{"compound": "Cr2MnSe6", "space_group": "C2/m", "system": "at 300 K", "method": "r²SCAN+rVV10", "remark": "metallic, and in good metals electrons carry most of the heat; the lattice part leaves out scattering by electrons, so may be too high", "lattice thermal conductivity along the a axis within a single 100 nm grain [W/m-K]": 2.2, "κL along b in a single 100 nm grain [W/m-K]": 7.0, "c-axis κph within one 100 nm crystallite [W/m-K]": 3.3}
{"compound": "BO4SrY", "space_group": "Pnma", "method": "r2SCAN", "ion-clamped dielectric constant": 3.13, "phonon contribution to the static permittivity": 7.52, "RI": 1.77, "optical anisotropy Δn": 0.043, "R (below Eg)": 0.077, "electronic polarizability [Å³ per formula unit]": 9.50}
{"compound": "amorphous Al62Ti38 oxide", "method": "r²SCAN+rVV10", "remark": "a learned potential made the glass", "mass per unit volume [g/cm3]": 3.569, "Young's modulus [GPa]": 153.197, "average cation coordination number": 5.099, "average bond length d_avg [Å]": 1.876, "formation energy per atom (E_form) [eV/atom]": -3.254}
{"compound": "Na3MoO4Cl", "space_group": "P4/nmm", "method": "r2SCAN", "E_above_hull [meV/atom]": 1, "cohesive energy (E_coh) [eV/atom]": 4.60, "crystal density [g/cm3]": 2.98}
{"compound": "In2Te3", "space_group": "Imm2", "method": "revPBE", "volume per atom [Å³/atom]": 40.9, "observed": "In2Te3 (F-43m): volume 35.18 Å³/atom (diffraction)"}
{"compound": "c-In2O3", "system": "oxygen–hydrogen defect pair (O_i–H_i)", "method": "r2SCAN", "complex binding energy for H_i^• + O_i^× -> (H_i–O_i)^• (isolated defects minus complex) [eV]": 0.16}
{"compound": "Ti2Mn2Sn", "space_group": "Cmmm", "method": "r²SCAN+SOC", "Ti orbital moment for magnetization along the b axis [Bohr magnetons]": -0.015, "Sn orbital moment for magnetization along the a axis [Bohr magnetons]": 0.000}
{"compound": "C11H15N3O6S", "space_group": "P2_1", "method": "r²SCAN+rVV10", "me* along a [m₀]": 3.6, "me* along b [m₀]": 19}
{"compound": "ordered Ta5Mo0.5W0.5", "space_group": "C2/m", "method": "r2SCAN", "average distance from Mo to its 8 nearest neighbors [Å]": 2.804, "average distance from W to its 8 nearest neighbors [Å]": 2.817}
{"compound": "ordered In0.5Al0.5Se", "space_group": "I4/mcm", "system": "(100) surface", "method": "r²SCAN+rVV10", "specific surface energy [J/m^2]": 0.29}
{"compound": "CrMgO4", "space_group": "Cmcm", "system": "(112) surface, no spin", "method": "r2SCAN", "specific surface energy [J/m^2]": 0.56}
{"compound": "tetragonal FLaSe", "method": "r2SCAN", "in-plane (ab) hole effective mass [m₀]": 0.63, "m*h,∥c [m₀]": 2.5}
{"compound": "Mn2Pt4Zn3", "space_group": "C2/m", "method": "r2SCAN", "principal component of the electric field gradient at the manganese site [×10²¹ V/m²]": 3.01, "asymmetry parameter of the electric field gradient at Mn": 0.49, "absolute value of the nuclear quadrupole coupling constant of manganese [MHz]": 24.0, "maximum manganese nuclear quadrupole resonance (NQR) frequency [MHz]": 6.91}
{"compound": "Ra3S5Ti", "space_group": "I4/mcm", "method": "r²SCAN+SOC", "spin splitting of the valence band [meV]": 0.00, "spin-splitting parameter α of the valence band [eV Å]": 0.00, "spin splitting ΔCB [meV]": 0.00, "conduction band spin splitting parameter αc [eV Å]": 0.00}
{"compound": "Ge7La3Pd2", "space_group": "P2/m", "method": "r2SCAN", "L* value": 80, "CIELAB red-green coordinate a*": 1, "yellowness (b*)": 3, "CIE 1976 a,b chroma": 4}
{"compound": "PtS6Sn2", "space_group": "C2/m", "method": "GLLB-SC", "hole effective mass mh* harmonically averaged over directions [m₀]": 0.777}
{"compound": "double perovskite La2LiO6Ta", "method": "r2SCAN", "elastic stiffness C11 [GPa]": 211, "elastic stiffness C12 [GPa]": 63.1, "elastic stiffness C13 [GPa]": 78.3, "elastic stiffness C22 [GPa]": 134, "elastic stiffness C23 [GPa]": 75.9, "elastic stiffness C33 [GPa]": 167}
{"compound": "ordered Cs0.5Rb2K0.5Sb", "space_group": "P-6m2", "method": "r²SCAN+rVV10", "in-plane (ab) hole effective mass [m₀]": 2.7, "m*h,∥c [m₀]": 2.8}
{"compound": "Ag2BaSSe3Sn", "space_group": "P1", "method": "r²SCAN+rVV10", "conduction-band density-of-states effective mass [m₀]": 0.29, "Nc at 300 K [cm⁻³]": 3.9e+18, "energy difference between the first and second conduction bands [eV]": 1.46, "hole eff. mass [m₀]": 0.40, "hole DOS mass mdh [m₀]": 0.42, "300 K effective density of valence-band states NV [cm⁻³]": 6.8e+18}
{"compound": "LuO6Sc2Y", "space_group": "R3", "system": "neutral interstitial yttrium (Y_i), 40-atom cell, from the pure elements", "method": "r²SCAN+D3(BJ)-ATM+SOC", "remark": "doubtful: it includes the strain energy of another functional's geometry", "energy of formation [eV]": 4.95}
{"compound": "F6NaPtRb", "space_group": "P312", "method": "HSE06", "volume per atom [Å³/atom]": 18.9}
{"compound": "La2Pt3GaGe4", "space_group": "P-4m2", "method": "r2SCAN", "absolute value of the nuclear quadrupole coupling constant of gallium [MHz]": 31.6, "maximum gallium nuclear quadrupole resonance (NQR) frequency [MHz]": 15.8}
{"compound": "In2Se3-up/MgPSe3 van der Waals heterostructure", "method": "r²SCAN+rVV10 with HSE06 band edges", "conduction band discontinuity ΔEc (positive if higher in In2Se3-up) [eV]": -1.80}
{"compound": "amorphous AsSe (atomic ratio As:Se = 40:60)", "system": "electrons trapped by the film itself, mean over sites", "method": "HSE06", "remark": "this method missed its lab check; a learned potential made the glass", "vertical (Franck–Condon) -1 → -2 transition level above the VBM [eV]": 1.61, "-1 → -2 charge transition level below the conduction band bottom, atoms fixed in the relaxed structure of charge state -1 [eV]": 0.29}
{"compound": "O8Pa2Te", "space_group": "C2/m", "method": "r²SCAN shifted to the HSE06 gap", "refractive index along the b axis at 589 nm": 2.16, "index of refraction at 589 nm almost perpendicular to the ab-plane": 2.16, "refractive index at 589 nm in a direction 4° from the a axis": 2.33}
{"compound": "MgAuZn2", "space_group": "I4/mmm", "system": "on the lattice of MgPdZn2", "method": "r2SCAN", "resistivity–mean free path product in the basal plane [10⁻¹⁶ Ω m²]": 8.956, "c-axis resistivity–mean free path product [10⁻¹⁶ Ω m²]": 8.697}
{"compound": "CrO6TeY", "space_group": "P-31c", "method": "r2SCAN", "Λ at κ_cum/κL = 0.5 (r2SCAN phonon BTE, 300 K) [nm]": 51.2, "fractional four-phonon contribution to the inverse lifetime of heat-carrying phonons at 300 K from Boltzmann transport theory at the r2SCAN level [%]": 2.7}
{"compound": "BPSi2", "space_group": "I-42d", "method": "PBEsol, with HSE06's band energies", "weighted electron mobility [cm²/Vs]": 470, "mobility of electrons along the unique axis c of a uniaxial crystal [cm²/Vs]": 160}
{"compound": "Pd5Si2", "space_group": "C2/c", "system": "(111) surface", "method": "RPBE", "ΔE_H (RPBE) [eV]": -0.17}
{"compound": "B2Ga2O7Sr", "space_group": "Cmcm", "system": "nitrogen on the oxygen site (NO) (site 4 of 4), 7.14% N", "method": "HSE12", "remark": "doubtful", "calculated widest DOS gap near the Fermi level EF [eV]": 2.988}
{"compound": "C3H6S", "space_group": "P2_1/c", "method": "HSE06+D3(BJ)", "calculated minimum direct energy gap [eV]": 3.074, "hole effective mass mh* harmonically averaged over directions [m₀]": 3.909}
{"compound": "CaCuGe", "space_group": "Pnma", "method": "r2SCAN", "L* value": 75, "CIELAB red-green coordinate a*": -3, "yellowness (b*)": -4, "CIE 1976 a,b chroma": 6}